First-principles data

crystal; space group; system; method; remark; result; experimental value
ZnPdRh2Sc4; R-3m; Ta_Sc (next to 1 Pd, 4 Rh and 3 Zn), 1 in every 16 substituted; r2SCAN+SOC; doubtful: it includes the strain energy of another functional's geometry; substitution energy 1.35 eV; -
SnNa4O3; Cc; -; r2SCAN meta-GGA; signs depend on the cell's orientation; "piezoelectric stress coefficient (e31) 0.04 C/m²; piezoelectric stress coefficient (e32) -0.01 C/m²; piezoelectric stress coefficient (e33) 0.11 C/m²; piezoelectric stress coefficient (e35) -0.25 C/m²"; -
TaMgLaSrO6; Pc; Y_Sr; r2SCAN with HSE06 band edges; further charges may be stable; "transition level above valence band (+1/0) 4.83 eV; transition level below conduction band (+1/0) 0.97 eV"; -
NiPtZr3Hf3; R3; -; r2SCAN meta-GGA; -; bulk modulus 131 GPa; -
GaRuCu2; P4/mmm; Ru-99 Moessbauer spectrometry; r2SCAN meta-GGA; -; "isomer shift against Ru metal (Ru) -0.56 mm/s; quadrupole coupling (Ru) -0.69 mm/s; field gradient Vzz (Ru) -8.86 ×10²¹ V/m²; field gradient's asymmetry (Ru) 0.00"; -
Zn2MgBa; Amm2; -; HSE06 hybrid DFT; -; lowest optical phonon at the zone centre (negative if imaginary) 60.60 cm⁻¹; -
V2Ni2SrO8; R-3; -; r2SCAN+U; -; "shear modulus 45.3 GPa; Young's modulus 115 GPa; Poisson ratio 0.27; density 4.66 g/cm³; hydrostatic bulk modulus 76.8 GPa; universal anisotropy index 0.65"; -
InAu2CuO6; C2/c; -; HSE06 hybrid DFT; -; calculated layer band gap 2.15 eV; -
RbSrCdCl5; C2/c; -; r2SCAN+rVV10; -; distance to the next valence band 0.00 eV; -
chalcopyrite copper indium sulfide; I-42d; -; r2SCAN+SOC; The undoped crystal's own electrons and holes change the coefficient by 10 μV/K or more up to 10¹⁹ per cm³ at 600 K and up to 10²⁰ at 900 K, and the second set's often at heavier doping and lower temperature too. Those values, of which some even have their sign reversed, hang on the gap, and on giving electrons and holes the same relaxation time. r2SCAN usually makes a gap too narrow. HSE06 gives these bands a gap of 1.19 eV; "undoped carriers of each sign (300 K) 8e+15 per cm³; undoped carriers of each sign (600 K) 7.8e+17 per cm³; undoped carriers of each sign (900 K) 4.8e+18 per cm³"; -
SnPd6Ca2; P-3m1; -; r2SCAN meta-GGA; -; states at Fermi level with spin-orbit coupling 0.33 per eV per atom; -
CuAl2O4; I41/amd; -; r2SCAN meta-GGA; -; volume 9.3 Å³ per atom; CuAl2O4 (Fd-3m): volume 9.33 Å³/atom (diffraction)
AlInTe3; Cc; Te_i; HSE06 hybrid DFT; further charges may be stable; "transition level above valence band (+2/0) 0.25 eV; transition level below conduction band (+2/0) 1.36 eV; transition level above valence band (0/-2) 1.58 eV; transition level below conduction band (0/-2) 0.02 eV"; -
Ga3SbN2; Cmc2_1; -; HSE06 hybrid DFT; -; "density 6.381 g/cm³; mean distance to the nearest neighbour 2.095 Å; lattice constant a 10.72 Å; lattice constant b 6.086 Å; lattice constant c 5.726 Å; mean distance from the Sb site to its 4 nearest neighbours 2.604 Å"; -
Ga2BeI4; Cm; -; r2SCAN+rVV10; -; volume 34.3 Å³ per atom; -
Sr2CmMoO6; P21/c; -; r2SCAN+U; -; "energy above hull 24 meV/atom; density 7.06 g/cm³; net moment 0.00 μB per formula unit; formation energy with spin-orbit coupling -2.954 eV/atom"; -